DFT results

r2SCAN50 run on SrPbLa2CoTe2O12 (R3) finished: net moment = 0.16 μB/atom
r²SCAN run on smithsonite (ZnCO3), under 1.5 GPa pressure finished: lowest optical phonon at the zone centre (negative if imaginary) = 154.8 cm⁻¹, mean lattice thermal conductivity at 300 K = 6.139 W/(m K), lattice thermal conductivity across the c axis at 300 K = 5.990 W/(m K), lattice thermal conductivity along the c axis at 300 K = 6.437 W/(m K), mean lattice thermal conductivity at 300 K with a single isotope of each element = 6.244 W/(m K); vs experiment: ZnCO3 (R-3c) at ambient pressure: thermal conductivity 3.43 W/(m K) (polycrystal, 97% dense, 308 K, steady state); ZnCO3 (smithsonite, R-3c) at ambient pressure: thermal conductivity 2.56 W/(m K) (298 K)
r2SCAN with spin–orbit coupling run on Rb2TeSe4 (C2/m) (remark: The undoped crystal's own electrons and holes change the coefficient by 10 μV/K or more up to 10¹⁸ per cm³ at 900 K, and the second set's often at heavier doping and lower temperature too. Those values hang on the gap, and on giving electrons and holes the same relaxation time. r2SCAN usually makes a gap too narrow. HSE06 gives these bands a gap of 1.62 eV) finished: undoped carriers of each sign (600 K) = 3e+15 per cm³, undoped carriers of each sign (900 K) = 2.5e+17 per cm³
DD-r2SCANH run on Ba2GeTe4 (P2_1/m) finished: computed band gap = 1.50 eV
r²SCAN run on InScAl3N5 (R3m), in the unit cell of InGaAl3N5 (remark: without LO-TO splitting) finished: top optical phonon = 880 cm-1
HSE run on MgZn2Se2Te (Imm2) finished: energy of formation = -0.92 eV/atom
HSE run on MnV4O12 (P1) finished: computed band gap = 2.99 eV
GGA-PBEsol run on Ga5AlN2As4 (Cm) finished: energy of formation = -0.23 eV/atom